First-principles data

Measurements on ZrPd (Cm) find a formation enthalpy of -122.6 kJ/mol (high-temperature mixing calorimetry at 1400 K).
Q: What does RPBE give for B33 ZrPd?
A: The formation enthalpy is -0.64 eV/atom.

Q: What does rev-vdW-DF2 give for HfSnPtS₆ in P3̄1c?
A: The formation enthalpy is -0.84 eV/atom.

Task: estimate the r²SCAN+rVV10 result for Mg4SSe2Te in P-4m2 (remark: doubtful: it includes the strain energy of another functional's geometry).
Answer: formation enthalpy -1.38 eV/atom

Task: estimate the HSE06 result for HfVO₄ in C2/m.
Answer: formation enthalpy -3.09 eV/atom